Simulation summary

Q: What does r²SCAN give for a substitutional Cr impurity at the Cu site in chalcopyrite CuGaTe2 (1 in 10)?
A: The net spin moment of the cell is 5 μB and the largest spin moment on one atom is 4.094 μB.

Task: estimate the r2SCAN+U result for the WMoO6 (11-23) surface [R3] (remark: may be polar).
Answer: surface energy 1.05 J/m²

Q: What does r2SCAN+U give for Na3Ag3CuF8 [C2/m]?
A: The energy above hull is 29 meV/atom and the density is 4.80 g/cm³.

Task: estimate the r2SCAN with HSE06 band edges result for the Sr vacancy in SrAl2GeO6 [C2/c] (remark: further charges may be stable).
Answer: transition level above valence band (-1/-2) 2.16 eV and transition level below conduction band (-1/-2) 3.45 eV

Task: estimate the MACE-MPA-0 (machine-learned potential) result for CsKNaSb [P-3m1] (remark: without LO-TO splitting).
Answer: highest zone-center phonon frequency 139 cm⁻¹

Q: What does PBEsol on HSE06 bands with spin–orbit coupling give for RbBaP [F-43m]?
A: The electron mobility at 300 K (mean over directions) is 131.1 cm²/(V s).

Q: What does r2SCAN with HSE06 band edges give for an O self-interstitial in Sr3Sc2O6 [I4/mmm] (in the growth that favours it most) (remark: further charges may be stable)?
A: The formation energy with Fermi level at valence band top (charge 0) is 0.92 eV and the formation energy with Fermi level at valence band top (charge -2) is 3.41 eV.

Task: estimate the r2SCAN+rVV10 result for C26H36N2O10Zn [C2].
Answer: formation energy -0.39 eV per atom

Q: What does r2SCAN+rVV10 give for rhombohedral Bi2Te3 [R-3m]?
A: The shear modulus is 18.3 GPa, the Young's modulus is 45.5 GPa, the Poisson ratio is 0.24, the density is 7.59 g/cm³, the hydrostatic bulk modulus is 27.4 GPa and the universal anisotropy index is 1.7.
As measured, Bi2Te3 (R-3m) has a shear modulus of 18 GPa (polycrystal, 300 K, resonant ultrasound), a Young's modulus of 32.4 GPa (single crystal, bulk, nanoindentation), a density of 7.7 g/cm³ (rhombohedral, 293 K) and a bulk modulus of 32.5 GPa (alpha, rhombohedral tetradymite).

Task: estimate the HSE06 with spin–orbit coupling result for electron carriers in ZnP4 [P4_12_12].
Answer: highest power factor over relaxation time (300 K) 11 ×10¹⁰ W/(m K² s), highest power factor over relaxation time (600 K) 35 ×10¹⁰ W/(m K² s) and highest power factor over relaxation time (900 K) 60 ×10¹⁰ W/(m K² s)

Q: What does PET-OMat-S (machine-learned potential) give for ScRh2PtB [P4/mmm]?
A: The lowest optical phonon at the zone centre (negative if imaginary) is 85.25 cm⁻¹.

Q: What does r2SCAN+rVV10 give for C10H16ClCuN4S2 [C2/c]?
A: The field gradient Vzz (Cu) is 8.93 ×10²¹ V/m², the field gradient's asymmetry (Cu) is 0.28, the quadrupole coupling size (Cu) is 47.5 MHz, the highest NQR line (Cu) is 24.1 MHz, the field gradient Vzz (S) is 21.9 ×10²¹ V/m² and the field gradient's asymmetry (S) is 0.47.

Task: estimate the r²SCAN result for the Mössbauer signal from 99Ru nuclei in RuSi64 [P-43m].
Answer: isomer shift against Ru metal (Ru) -0.75 mm/s, quadrupole coupling (Ru) 0.01 mm/s, field gradient Vzz (Ru) 0.09 ×10²¹ V/m² and field gradient's asymmetry (Ru) 0.00

Task: estimate the r²SCAN result for Sc3Ir2In3 [P-62m].
Answer: resistivity times mean free path along worst axis 15.2 ×10⁻¹⁶ Ω m²

Q: What does r²SCAN give for Pb3(PO4)2 [C2/c]?
A: The bulk over shear modulus is 1.89, the longitudinal sound speed is 3.26 km/s, the transverse sound speed is 1.82 km/s, the mean sound speed is 2.03 km/s, the Debye temperature is 243 K and the minimum lattice thermal conductivity is 0.62 W/(m K).

Task: estimate the r2SCAN+rVV10 result for Rb2CoPt2Se4 [C2/m].
Answer: sizes of spin moments (with spin-orbit coupling, Co) 1.11 μB

Task: estimate the r²SCAN result for Cd2GeAs4 [Pnma].
Answer: elastic constant (C44) 22.0 GPa, elastic constant (C55) 22.9 GPa and elastic constant (C66) 16.2 GPa

Task: estimate the r2SCANh result for AgAlS2 [P-4m2] (at 1 GPa).
Answer: volume 20.8 Å³ per atom
When AgAlS2 (P3m1) at ambient pressure is measured, the volume is 18.14 Å³/atom (diffraction).

Q: What does r²SCAN give for Ni3Cu2 [R-3m]?
A: The states at the Fermi level per eV per atom of its element (Ni 3d) is 1.44 and the states at the Fermi level per eV per atom of its element (Cu 3d) is 0.18.

Q: What does r2SCAN+rVV10 give for PbHgPaBr6 [P-31c]?
A: The other spins edge below the valence band top is 0.57 eV and the other spins edge above the conduction band bottom is 0.36 eV.

Task: estimate the r2SCAN+U result for Ba3Fe2O6 [I4/mmm] (at 600 K).
Answer: frequency below which heat is carried (50%) 57 cm-1 and frequency below which heat is carried (90%) 302 cm-1

Task: estimate the r²SCAN result for AgRuO3 [Pmmm].
Answer: reflectance (450 nm) 37 %, reflectance (550 nm) 35 %, reflectance (633 nm) 33 % and reflectance (650 nm) 34 %

Q: What does r2SCAN with spin–orbit coupling give for KYCuBr5 [C2/c]?
A: The valence spin splitting is 0.00 meV, the valence spin splitting coefficient α is 0.00 eV Å, the conduction spin splitting is 0.00 meV and the conduction spin splitting coefficient α is 0.00 eV Å.

Task: estimate the PBEsol result for KLi2Sb [R-3m].
Answer: lowest optical phonon at the zone centre (negative if imaginary) 68.05 cm⁻¹

Q: What does HSE06+D3(BJ) give for C6H3F3 [C2/c]?
A: The theoretical smallest direct gap is 5.777 eV and the hole mass (harmonic mean over directions) is 4.580 m_e.

Q: What does r²SCAN give for Ni3RhGa4 [R3]?
A: The states at the Fermi level is 0.57 per eV per atom.

Q: What does PET-MAD-S 1.6+D3(BJ) (machine-learned potential) give for CaSiAs2 [I-42d] (remark: doubtful: the cell is unstable against strain in DFT)?
A: The elastic constant C11 is 132.5 GPa, the elastic constant C12 is 51.48 GPa, the elastic constant C13 is 35.13 GPa, the elastic constant C33 is 46.88 GPa and the elastic constant C44 is 21.62 GPa.

Q: What does r²SCAN give for wolframite-type InVO4 [P2/c]?
A: The electron Frohlich coupling is 3.39, the electron polaron binding is 232 meV, the electron polaron mass is 6.9 m_e, the hole Frohlich coupling is 2.50 and the hole polaron binding is 168 meV.

Task: estimate the r²SCAN result for Mg4RhAu [C2/m].
Answer: field gradient Vzz (Rh) 3.06 ×10²¹ V/m²

Task: estimate the r²SCAN result for non-crystalline Sb20Ge18Se62 (remark: a learned potential made the glass).
Answer: static dielectric constant 16.1

Q: What does r2SCAN+rVV10 with HSE06 band edges give for Se on Bi's site in Bi2Se3 [C2/m] (site 4i at 0.23 0 0.7, in the growth that favours it most)?
A: The formation energy with Fermi level at valence band top (charge +1) is 0.67 eV and the formation energy with Fermi level at valence band top (charge -1) is 2.05 eV.

Q: What does r²SCAN give for Sc3Pd2Pt [P4/mmm]?
A: The elastic constant (C11) is 179 GPa, the elastic constant (C12) is 107 GPa, the elastic constant (C13) is 107 GPa, the elastic constant (C33) is 176 GPa, the elastic constant (C44) is 47.5 GPa and the elastic constant (C66) is 48.2 GPa.